- KI (Fm-3m, 298 K): formation enthalpy (measured) -327.7 kJ/mol